Computed values

| Formula | Space group | Case | experiment | Method | Remark | Result |
|---|---|---|---|---|---|---|
| Y$_{2}$Mn$_{3}$NiGe$_{4}$ | C222, No. 21 | - | - | r²SCAN | doubtful: the cell isn't fully relaxed | cell volume per atom 17 Å³/atom |
| largely disordered Pd3Ba on amorphous HfO2 | - | - | - | r²SCAN | a learned potential made the glass; this method failed its lab check | metal gate effective work function 4.084 eV |
| SnZnS2 | - | sheet, two layers, turned 180°, S over a hollow | - | TASK | - | DOS within ~0.2 eV of E$_{F}$ 0.251 states/eV per atom |
| NH4TcO4 | I41/a | - | - | r2SCAN+rVV10 | - | specific isochoric heat capacity c$_{v}$ at T = 298 K 0.753 J/g·K |
| ScNpBr$_{6}$ | C2/m, No. 12 | - | - | HSE06 | - | computed VBM–CBM gap 2.7 eV |
| Ho-211 (BaHo$_{2}$CuO$_{5}$) | - | - | a = 12.182, b = 5.663, c = 7.134 Å (diffraction, on the paper's own axes) | B3LYP | - | lattice parameter a 12.214 Å; b 5.687 Å; c-axis length 7.238 Å |
| CaB$_{2}$SiO$_{6}$ | R$\bar{3}$, No. 148 | (11$\bar{2}$0) biaxial strain, ε = +2% | - | HSE06 | - | computed VBM–CBM gap 7.8 eV |
| RaAs2O6 | P-31m | - | - | HSE06 | - | E$_{f}$ -1.8 eV atom⁻¹ |
| LiPdCd | P3m1, No. 156 | - | - | r²SCAN | - | abs(C$_{Q}$) for Pd 126 MHz; frequency of the uppermost Pd NQR line 37.8 MHz; electric field gradient (EFG) V$_{zz}$ at cadmium nuclei 1.35 ×10²¹ V/m²; (V$_{xx}$ − V$_{yy}$)/V$_{zz}$ at the Cd site 0.00 |
| ordered Mg$_{0.5}$Cd$_{0.5}$Te | Cm, No. 8 | Al on the Mg site, 2a (0, 0, 0) | - | HSE06 | - | (1+/0) level relative to the valence band maximum 2.36 eV; (1+/0) level's depth below the conduction band minimum 0.03 eV |
| Y$_{2}$Mg$_{3}$In$_{3}$ | Pmmm, No. 47 | - | - | r²SCAN | - | average Bader charge of Y 1.32 e; average Bader charge of Mg 0.85 e; average Bader charge of In -1.73 e |
| GeSi$_{6}$C | Amm2, No. 38 | - | - | SCAN | - | DOS within ~0.2 eV of E$_{F}$ 0.064 states/eV per atom |
| Nb$_{3}$PtN | Cmcm, No. 63 | - | - | r²SCAN | - | avg. Im ε$_{inter}$ for λ from 800 to 2500 nm 51 |
| MgV2O6 | C2/m | -2.4% biaxial strain in the (010) plane | - | PBEsol | - | E$_{strain}$ 4.565 meV per atom; ⟨σ$_{∥}$⟩ (tension positive) -2.268 GPa |
| Lu (0001)/CaZn$_{2}$As$_{2}$ (0001) | - | - | - | r2SCAN+rVV10 with HSE06 band edges | this method failed a lab check: a barrier's change between two metals on one substrate | Schottky barrier Φ$_{n}$ 0.86 eV; Schottky barrier Φ$_{p}$ 0.36 eV |
| La$_{2}$Co$_{2}$Sn$_{2}$C | C2/m, No. 12 | - | - | r²SCAN | - | stiffness matrix element C$_{44}$ 37.6 GPa; stiffness matrix element C$_{55}$ 42.8 GPa; stiffness matrix element C$_{66}$ 37.3 GPa; stiffness matrix element C$_{15}$ -10.5 GPa; stiffness matrix element C$_{25}$ 6.6 GPa; stiffness matrix element C$_{35}$ 6.4 GPa |
| karrooite (MgTi$_{2}$O$_{5}$) | - | Al on the Ti site, in the growth environment that most promotes this defect | - | r2SCAN with HSE06 band edges | - | formation energy at the VBM for charge state +2 -0.02 eV; formation energy at the VBM for charge state +1 0.73 eV; formation energy at the VBM for charge state 0 2.12 eV; formation energy at the VBM for charge state -1 3.10 eV |
| Ni3Fe on amorphous Al2O3 | - | - | - | r²SCAN | a learned potential made the glass; this method failed a lab check: effective work function on HfO₂ | metal gate effective work function 4.557 eV |
| BaSrPd$_{2}$Tl$_{4}$ | Amm2, No. 38 | - | - | r²SCAN | - | average Bader charge of Ba 1.22 e; average Bader charge of Sr 1.38 e; average Bader charge of Pd -0.72 e; average Bader charge of Tl -0.29 e |
| Fe$_{3}$Ni$_{2}$Pd | Cmmm, No. 65 | - | - | r²SCAN | - | fractional change in magnetic moment per fractional change in volume 0.45; bulk modulus of elasticity 188 GPa |
| KCeAgTe3 | P21/m | - | - | HSE06 | - | computed direct gap E$_{g}$^dir 0.81 eV; computed fundamental gap including spin–orbit effects 0.60 eV; computed lowest direct energy gap with spin–orbit effects 0.65 eV |
| Fe$_{4}$Al$_{3}$B$_{2}$ | P4/mmm, No. 123 | - | - | r²SCAN | - | stiffness matrix element C$_{11}$ 381 GPa; stiffness matrix element C$_{12}$ 103 GPa; stiffness matrix element C$_{13}$ 85.5 GPa; stiffness matrix element C$_{33}$ 386 GPa; stiffness matrix element C$_{44}$ 139 GPa; stiffness matrix element C$_{66}$ 137 GPa |
| K$_{2}$P$_{3}$ | Fddd, No. 70 | - | - | r2SCAN+rVV10 | - | electron band mass 0.97 m_0 |
| 1L-GaS contacted by In (101) | - | - | - | r2SCAN+rVV10 | - | ideal work of separation (unrelaxed) 0.302 J m⁻²; out-of-plane spacing between the 2D layer and the electrode 3.381 Å; WF of the contact 3.942 eV; VL shift on addition of the two-dimensional layer 0.085 eV |
| Ag$_{3}$TeSe$_{3}$Br | R3m, No. 160 | - | - | r2SCAN+rVV10 | - | conduction-band effective mass parallel to the ab plane 0.23 m_0; effective mass of electrons along the crystallographic c axis 0.30 m_0 |
| vulcanite CuTe | Pmmn | - | - | r2SCAN+rVV10 | - | 3d-projected local density of states at the Fermi level per eV per copper atom 0.17; 5s-projected local density of states at the Fermi level per eV per tellurium atom 0.015; 5p-projected local density of states at the Fermi level per eV per tellurium atom 0.50 |
| Sr$_{2}$NF | R$\bar{3}$m, No. 166 | - | - | r²SCAN | - | vibrational Helmholtz free energy at 50 K 36 meV per atom; vibrational Helmholtz free energy at 100 K 33 meV per atom; vibrational Helmholtz free energy at 200 K 16 meV per atom; vibrational Helmholtz free energy at 298 K -11 meV per atom; vibrational Helmholtz free energy at 600 K -137 meV per atom; vibrational Helmholtz free energy at 1000 K -362 meV per atom |
| CeNi$_{2}$Al$_{3}$ | P6/mmm, No. 191 | - | a = 5.28, c = 4.04 Å (CaCu5 type superstructure) | AM05 | - | lattice parameter a 5.232 Å; c-axis length 4.003 Å |
| cubic SrNbO$_{3}$ | - | - | - | r²SCAN | has imaginary modes; may be too low, without LO-TO splitting | phonon cutoff frequency 756 1/cm |
| cubic Y2O3 | Ia-3 | Sr on Y's site, site 8a at 0 0 0 | - | DD-RSH-CAM | further charges may be stable | ZPL energy for electron capture by the 0 charge state 5.12 eV; reorganisation energy λ for electron capture by a centre of charge 0 1.39 eV; mean phonon energy of the q → q − 1 electron-capture transition with q = 0 48 meV; lower bound on the HR factor for electron capture at charge 0 29.0; classical barrier for nonradiative electron capture in the 0 charge state 2.52 eV; vertical emission energy for radiative electron capture by the 0 state 3.73 eV |
| CrMnCoGe | F$\bar{4}$3m, No. 216 | - | - | r²SCAN | - | stiffness matrix element C$_{11}$ 175 GPa; stiffness matrix element C$_{12}$ 96.9 GPa; stiffness matrix element C$_{44}$ 116 GPa |
| ZnInGaTe$_{2}$Se$_{2}$ | C2, No. 5 | electrons as charge carriers | - | HSE06 + spin-orbit coupling | - | highest power factor normalised by the relaxation time at 900 K with a Seebeck coefficient of magnitude no less than 100 microvolts per K 19 ×10¹⁰ W/(m K² s) |